Calculated properties

PET-OMAD-S (machine-learned potential) predicts that rhombohedral Mg₂TiSiO₆ (#146) has a G_H of 98.27 GPa, a Young's modulus (Voigt–Reuss–Hill average) of 249.6 GPa, an ω_max(Γ) of the simulation cell of 717.5 1/cm, an E_mix (ref. MgTiO₃ and MgSiO₃, both R3̄) of 28.59 meV atom⁻¹, a Poisson's ratio (Voigt–Reuss–Hill average) of 0.270 and a longitudinal sound speed in the polycrystalline material of 8.985 km s⁻¹.
PBEsol gives B replacing C (BC) in trigonal Na₂PdC₂ (#164) (1 in 12) (remark: doubtful) an energy of substitution of 1.57 eV.
PBEsol gives LaIrSi3 (I4mm) (-1% biaxial strain in the (001) plane) an a of 4.212 angstrom, a unit-cell parameter c of 9.890 angstrom, a calculated density of 7.861 g/cm^3, a ⟨d_NN⟩ of 2.516 angstrom, a shortest Si–neighbor distance in the first coordination shell of 2.371 angstrom and a maximum distance from Si to its first-shell neighbors of 2.577 angstrom. In experiments on unstrained LaIrSi3 (BaNiSn3-type tetragonal, I4mm), a = 4.278, c = 9.831 Å (300 K, powder neutron diffraction).
PBEsol+DMFT at 600 K with U = 12 eV, paramagnetic predicts that tetragonal Sr₂NiSbO₆ (#87) (u: 12.0, double counting: following, kelvin: 600) has a PM-state E_gap (DMFT) of 0.0 eV, a largest persistent on-site moment along one axis in the paramagnetic DMFT solution of 1.0 μB and a max. local √⟨m_z²⟩ (DMFT) of 1.42 μB.
PBEsol gives trigonal RuIrAgMo (#156) (on the lattice of RuIrAgCu) a ⟨d_NN⟩ of 2.628 angstrom and a ⟨d⟩ from the Mo site to its 12 NNs of 2.704 angstrom.
PBEsol gives trigonal YInN₂ (#156) (remark: doubtful) a static dielectric constant ε_0 of 14.1.
PBEsol gives cubic ScPt₂ (#227) a Poisson's ratio (Voigt–Reuss–Hill average) of 0.300, a longitudinal sound speed in the polycrystalline material of 4.807 km s⁻¹, a polycrystalline shear wave velocity of 2.567 km s⁻¹ and a θ_D from the mean sound velocity of 331.6 K.
PBEsol predicts that cubic BaPt₄Sb₁₂ (#204) has a full-QHA α_V/3 at 300 K (PBEsol) of 8.6 10⁻⁶/K and a proportion of the expansion from γ > 0 modes offset by γ < 0 modes at 300 K in PBEsol of 7 %.
r2SCAN predicts that tetragonal RbLaTiO₄ (#129) has a calculated density of 5.38 g/cm^3, a ΔE vs. competing phases of -8 meV atom⁻¹ and an atomisation energy per atom of 6.19 eV/atom.
PBE+D3(BJ) predicts that copper monobromide-IV (+1.5% biaxial strain in the (001) plane) (remark: doubtful: the cell may not be fully relaxed) has a lowest ω_opt(Γ) (< 0 if imaginary) of 52.96 1/cm, an orientationally averaged electronic relative permittivity ε_r,∞ of 5.526 and a zero-frequency electronic refractive index (directional average) of 2.351. In the lab, unstrained CuBr (F-43m) shows an electronic permittivity of 4.4 (optical dielectric constant) and a refractive index of 2.116 (at 589 nm, 298 K).
PBEsol predicts that tetragonal Zr₂SiAs₃ (#115) has a resistivity of a square wire of width 8 nm at 300 K of 40.1 μΩ·cm.
r2SCAN gives tetragonal HfNbGe₂ (#123) (remark: without LO-TO splitting) a top zone-centre optical mode of 251 1/cm.
HSE06 predicts that orthorhombic Zn₆Ge₃Se₅S₇ (#17) has a theoretical band-gap energy of 2.48 eV.
PBEsol gives MgCN2 (R-3m) a G_H of 25.95 GPa, a Young's modulus (Voigt–Reuss–Hill average) of 71.76 GPa, a C11 of 147.0 GPa, a C12 of 45.06 GPa and a C13 of 60.15 GPa.
r2SCAN gives BaPtTe (P63/mmc) a calculated density of 8.72 g/cm^3, an atomisation energy per atom of 4.62 eV/atom and a density of states at the Fermi level of 0.075 per eV per atom.
r2SCAN+U with independent particles and HSE06's gap predicts that monoclinic Ca₅Mn₄O₁₀ (#5) (gap: HSE06, wavelength: 589, thickness: 500) has an independent-particle electronic dielectric constant of 3.87.
r2SCAN predicts that LuGa2 (Imma) has a calculated density of 9.18 g/cm^3, a ΔE vs. competing phases of -22 meV atom⁻¹, an atomisation energy per atom of 3.97 eV/atom and a density of states at the Fermi level of 0.43 per eV per atom.
r2SCAN, for the best-conducting or the mean polarisation gives cubic URe₃C (#221) (remark: above a zero of ε1 at 0.54 eV that is too damped to count) a lowest plasmon excitation energy (polarization-averaged or polarized along the best-conducting direction) of 22.00 eV.
AM05 gives zinc-blende ZnSe (+2% biaxial strain in the (111) plane) an average volume per atom of 23.2 Å3/atom. In experiments on unstrained ZnSe (F-43m), the volume is 22.55 Å³/atom (diffraction).
r2SCAN predicts that CsAgCl2 (Cmme) has a net magnetization of 0.00 μ_B/atom.
r2SCAN+U predicts that orthorhombic NiVO₄ (#63) has an average volume per atom of 11.2 Å3/atom.
GW (G0W0@PBE) predicts that PtS (P42/mmc) (at 8 GPa) has a theoretical E_g (direct) of 0.921 eV. In experiments on PtS (tetragonal, B17, P42/mmc) at ambient pressure, the optical gap is 0.8 eV (polycrystal).
r2SCAN predicts that hexagonal LaAgCd (#187) (wavelength: 633, thickness: 10) has a lowest plasma energy ħω_p over all polarisations of 3.56 eV, a spectral width of the transparent region above the lowest plasmon frequency of 0.00 eV, a reflectivity at 633 nm of 71 %, a quasi-static Q_LSPR (−ε_1/ε_2) at 633 nm of 1.01, a L* colour parameter of 84 and a redness (a*) of 2.
r2SCAN gives hexagonal Re₃OsN (#186) a theoretical band-gap energy of 0.00 eV.
PET-OMAD-S (machine-learned potential) predicts that trigonal Cd₂ZnS₃ (#156) has an average volume per atom of 22.8 Å3/atom.
r2SCAN+rVV10 gives monoclinic Rb₂Tl₂Al₃F₁₃ (#12) a net magnetization of 0.00 μ_B/atom.
RPBE gives tetragonal IrRhAl₂ (#123) (2 + 2 superlattice) an average volume per atom of 13.8 Å3/atom.
AM05 predicts that cubic elemental lead (#225) (at 1 GPa) has a DOS near E_F (about ±0.2 eV) of 0.483 states/eV per atom and a Fermi velocity averaged over the Fermi surface of 14.64 10⁵ m/s.
r2SCAN predicts that monoclinic RbBe₃H₇ (#5) has a formation energy from the elements of -0.16 eV/atom.
r2SCAN predicts that orthorhombic La₅Al₈ (#71) has a formation energy from the elements of -0.48 eV/atom.
r2SCAN predicts that KNaCu4Te4 (P63/mmc) has a theoretical band-gap energy of 0.00 eV.
PET-MAD-S 1.6 (machine-learned potential) gives 3C-carborundum (#216) an average volume per atom of 10.3 Å3/atom. Experiment gives it a volume of 10.35 Å³/atom (diffraction).